Laboratory data

AlTlF4 (P4/mmm, 6 atoms per cell, diffraction) by measurement -> cell volume V 86.18 Å³, or 14.36 Å³ per atom
Y5Os4Ge10 (Sc5Co4Si10 type, P4/mbm, 38 atoms per cell) by measurement -> cell volume V 726.8 Å³, or 19.13 Å³ per atom
Ba3Fe2TeO9 (alloy, P63/mmc, 30 atoms per cell, 295 K, powder diffraction) by measurement -> cell volume V 409 Å³, or 13.63 Å³ per atom
Am2O3 (Ia-3, 80 atoms per cell, diffraction) by measurement -> cell volume V 1342 Å³, or 16.77 Å³ per atom
LuN (Fm-3m, 8 atoms per cell, 295 K, powder X-ray diffraction) by measurement -> cell volume V 108.2 Å³, or 13.52 Å³ per atom
V2O3 (D5_1 type (corundum), R-3c, hexagonal axes, Z = 6) by measurement -> cell volume V 294.8 Å³, or 9.83 Å³ per atom
GdFe2 (MgCu2 type (C15), Fd-3m, 24 atoms per cell, X-ray diffraction) by measurement -> cell volume V 403.6 Å³, or 16.82 Å³ per atom
H2C2IF3 (I41/a, 128 atoms per cell, 185 K, diffraction) by measurement -> cell volume V 1997 Å³, or 15.61 Å³ per atom